Simulation summary

According to DFT-r2SCAN, CaVO₃ (No. 62) has a calculated band gap of 1.04 eV.

At the DFT-HSE06 level, IrSe₂Br (No. 62) shows a calculated band gap of 0.58 eV.

According to optB86b-vdW, Cu₂Ta₃S₆ (No. 63) has a calculated band gap of 0.00 eV.

At the DFT-HSE06 level, KSbSe₂ (No. 166) shows a calculated band gap of 1.19 eV.

According to DD-RSH-CAM with spin-orbit coupling, chalcopyrite LiAlTe₂ has a calculated band gap of 3.31 eV.

At the DD-r²SCANH with spin-orbit coupling level, NaSbP₂S₆ (No. 4) shows a calculated band gap of 3.40 eV.

According to DFT-r2SCAN, K₃MoReO₈ (No. 160) has a calculated band gap of 3.52 eV.

According to DFT-HSE06, ThSbN (No. 141) has a calculated band gap of 0.00 eV.

In the lab, NaCl (Fm-3m) at ambient pressure shows a band gap of 8.97 eV. According to DFT-r2SCAN, B1 NaCl (at 2 GPa) has a calculated band gap of 6.32 eV.

According to DFT-r2SCAN, Pa₂O₅ (No. 55) has a calculated band gap of 3.00 eV.

At the DFT-HSE06 level, SrCrF₈ (No. 10) shows a calculated band gap of 0.00 eV.

Measurements on CsI (CsCl type, Pm-3m) find a band gap of 6.1 eV. At the DFT (LDA) level, rock-salt CsI shows a calculated band gap of 3.84 eV.

At the HSE03 level, ordered Hg₀.₅Zn₀.₅Se (No. 156) shows a calculated band gap of 0.64 eV.

At the HSE06@PBE level, ordered ZnS₀.₅Se₀.₅ (No. 156) (-1.5% biaxial strain in the (0001) plane, other dimensions held) shows a calculated band gap of 2.72 eV.

At the DFT-r2SCAN level, FeRhPtCu (No. 99) shows a calculated band gap of 0.00 eV.

At the DFT-HSE06 level, LiBC₂O₆ (No. 20) shows a calculated band gap of 7.87 eV.

According to DFT-HSE06, chalcopyrite AuInTe₂ has a calculated band gap of 0.05 eV.

As measured, NaNO2 (Imm2) has an optical gap of 3.22 eV (77 K, optical absorption onset). At the GW (G₀W₀@r²SCAN) level, NaNO2 (Imm2) shows a calculated band gap of 7.09 eV.

According to r²SCAN+rVV10, BaCaCdSb₂ (No. 36) has a calculated band gap of 0.57 eV.

Measurements on AlP (F-43m) find a band gap of 2.41 eV (zincblende, 300 K, indirect). According to GW (G₀W₀@PBE), zinc-blende AlP has a calculated band gap of 2.31 eV.

According to HSE06@PBE, BaCO₃ (No. 160) (+4.5% uniaxial strain along [0001], other dimensions held) has a calculated band gap of 6.28 eV.

According to DFT-r2SCAN, Li₄IrPt₃ (No. 187) has a calculated band gap of 0.00 eV.

At the r²SCAN+rVV10 level, (ClOF₃)₂(Cl₂) (No. 2) shows a calculated band gap of 2.26 eV.

Experimentally, GeS (Pnma) has a band gap of 1.6 eV. At the DFT (LDA) level, α-GeS shows a calculated band gap of 1.00 eV.